crystal & symmetry & case & experiment & functional & remark & ω_max(Γ) [cm-1] \\
\hline
fluorite-type PtSn2 & Fm-3m & - & - & DFT (r2SCAN) & without LO-TO splitting & 145 \\
SrBaO2 & P-6m2, hexagonal & -2% [11-20] uniaxial strain & - & DFT-PBEsol & without LO-TO splitting & 453 \\
Np2Se5 & P42/nmc & - & - & DFT (r2SCAN) & without LO-TO splitting & 173 \\
WMoGa2O8F2 & P-4m2, tetragonal & +0.8% [100] uniaxial strain & - & hybrid DFT (HSE06) & without LO-TO splitting & 1045 \\
NiCuAl2 & R3m & - & - & DFT-PBEsol & without LO-TO splitting & 359 \\
PbFe2Ba3O9 & P-3m1, trigonal & - & - & DFT-PBEsol & not the ground state; without LO-TO splitting & 511 \\
NbCa3O4 & P2/c, monoclinic & - & - & DFT-PBEsol & without LO-TO splitting & 491 \\
BeNaSb & P4/nmm, tetragonal & - & - & PET-OMat-S+D3(BJ) (machine-learned potential) & without LO-TO splitting & 472 \\
ScAgCaF6 & P42nm, tetragonal & - & - & DFT (r2SCAN) & without LO-TO splitting & 560 \\
AgDyTe2 & P-421m, tetragonal & - & - & r2SCAN+rVV10 & without LO-TO splitting & 154 \\
Ti2ZrCr2CP4 & Imm2, orthorhombic & - & - & PET-OMat-S (machine-learned potential) & without LO-TO splitting & 547 \\
In2Zn3F8 & C2/m, monoclinic & - & - & r2SCAN+rVV10 & without LO-TO splitting & 428 \\
ZnHg3CdSe5 & Imm2, orthorhombic & pressure: 4 GPa & - & Stillinger-Weber (force field) & without LO-TO splitting & 322 \\
InNiSc2 & P4/mmm, tetragonal & - & - & DFT (r2SCAN) & without LO-TO splitting & 253 \\
RhSi & Pnma & - & - & DFT (r2SCAN) & without LO-TO splitting & 437 \\
defect chalcopyrite Ga2CdSe4 & I-4, tetragonal & - & highest zone-centre phonon = 257 cm⁻¹ (single crystal, room-temperature Raman) & r2SCAN+rVV10 & without LO-TO splitting & 259 \\
HfPdSr2O6 & P21/c, monoclinic & - & - & DFT (r2SCAN) & without LO-TO splitting & 784 \\
Hg6TeS5 & P31m & - & - & PET-OMat-S+D3(BJ) (machine-learned potential) & without LO-TO splitting & 272 \\
V4SrO10 & P-1, triclinic & - & - & r2SCAN+U & without LO-TO splitting & 1029 \\
Al4Cu2Rh & Cmmm, orthorhombic & - & - & DFT-PBEsol & without LO-TO splitting & 377 \\
AlCsSe3 & Cc, monoclinic & - & - & B3LYP & without LO-TO splitting & 391 \\
ZnAgAu2 & P4/mmm, tetragonal & pressure: 6 GPa & - & AM05 & without LO-TO splitting & 198 \\
InGaNBi & Pm, monoclinic & - & - & PET-OMat-S (machine-learned potential) & without LO-TO splitting & 555 \\
ScCuOS & P4/nmm, tetragonal & - & - & DFT (r2SCAN) & without LO-TO splitting & 592 \\